## CuZn2 [I41/amd], NSP calculation
r2SCAN results
formation enthalpy: -0.07 eV/atom
expt.: CuZn2 (phase not stated): formation enthalpy -10.4 kcal/mol (298 K)

## ZrSiC2 [R3m]
PBE results
remark: doubtful: it includes the strain energy of another functional's geometry
formation enthalpy: -0.01 eV/atom

## alpha-TeO2 [P41212]
r²SCAN+rVV10 results
remark: without LO-TO splitting
highest phonon wavenumber at q = 0 (without LO–TO splitting): 776 cm^-1
expt.: highest zone-centre phonon 784 cm⁻¹ (alpha-TeO2 tetragonal, single crystal, polarized Raman)

## LiAl2 [I4/mmm]
PBEsol with the coupling to phonons results
Sommerfeld coefficient: 3.49 mJ/(mol K²)

## YNiIn [P-62m]
BEEF-vdW results
V/N: 20.7 Å3/atom

## ZnCrO4 [I41/amd]
r2SCAN results
magnetization M: 0.00 μB per atom

## RbSnBr3 [R3c]
r²SCAN+rVV10 results
mass density: 4.01 g/cm^3
energy above the lowest-energy combination of other phases: 37 meV atom⁻¹
cohesive energy: 3.05 eV/atom

## Li2YIn [Fm-3m]
phonons alone in r²SCAN, at 300 K results
electron λ_mfp (300 K, r2SCAN): 10.5 nm

## Pt5InPb [P4/mmm]
PET-MAD-S 1.6 (machine-learned potential) results
V/N: 18.1 Å3/atom

## tetragonal CoS [P4/nmm], double counting: fixed, kelvin: 600
PBEsol+DMFT at 600 K with a fixed double counting, paramagnetic results
DMFT bandgap E_g in the PM phase: 0.0 eV
DFT+DMFT mass enhancement factor: 1.5
DMFT Sommerfeld coefficient C_el/T per formula unit: 9.6 mJ/(mol K²)
largest PM-state long-lived site magnetic moment along one axis calculated with DMFT: 0.3 μ_B
largest equal-time local moment ⟨m_z²⟩^(1/2) from dynamical mean-field theory (DMFT): 1.51 μ_B

## ZnBeSi2O6 [R-3]
r²SCAN+rVV10 results
V/N: 13.1 Å3/atom

## Cs2PdCl5 [P4/mmm]
r²SCAN+rVV10 results
V/N: 31.9 Å3/atom

## Pr2(CN2)3 [C2/m]
r2SCAN results
mass density: 4.19 g/cm^3
energy above the lowest-energy combination of other phases: -322 meV atom⁻¹

## Bi2WSiO8 [I-4]
r2SCAN results
ω_max(Γ) without LO-TO splitting: 914 cm^-1

## YCoNi2 [R-3m]
r2SCAN results
magnetization M: 0.50 μB per atom

## LiBaPbSn [Cmcm]
PBEsol results
intrinsic (phonon-limited) resistivity along the easy transport direction at 300 K: 27.02 micro-ohm cm
ratio of the largest to the smallest principal resistivity: 8.52
phonon contribution to the electrical resistivity at 77 K (Ziman formula): 9.19 micro-ohm cm
temperature coefficient of resistivity (TCR) due to electron-phonon scattering at 300 K: 0.34 % per K
τ_Drude(300 K): 6.3 fs
unscreened plasma energy ħω_p calculated with the PBEsol functional: 4.36 eV

## Sb2O3 [Pmn21]
PBE results
calculated minimum vertical gap between the valence and conduction bands: 3.29 eV
expt.: Sb2O3 (Pccn): band gap 3.32 eV (powder, UV-Vis diffuse reflectance)

## rock-salt BaTe [Fm-3m]
LDA results
V/N: 40.6 Å3/atom
expt.: volume 42.62 Å³/atom (diffraction)

## ferroelectric orthorhombic ZrO2
r²SCAN+rVV10 results
V/N: 11.3 Å3/atom
expt.: volume 11.28 Å³/atom (diffraction)

## Ba(CN)2 [Pnma]
r2SCAN results
mass density: 3.31 g/cm^3
energy above the lowest-energy combination of other phases: 298 meV atom⁻¹
cohesive energy: 5.82 eV/atom

## TiNbC2 [P4/mmm]
PBEsol results
longitudinal acoustic velocity (polycrystalline average): 9.409 km/s
polycrystalline transverse sound velocity: 5.686 km/s
Debye temperature from elastic constants: 854.9 K

## fluorite-type PtAl2 [Fm-3m], on the lattice of PtGa2
r2SCAN results
electrical resistivity at 300 K: 7.1 micro-ohm cm

## Mg2TaN3 [C2/m]
r2SCAN results
magnetization M: 0.00 μB per atom

## LaYAl2O6 [P21/m]
PBE results
formation enthalpy: -3.26 eV/atom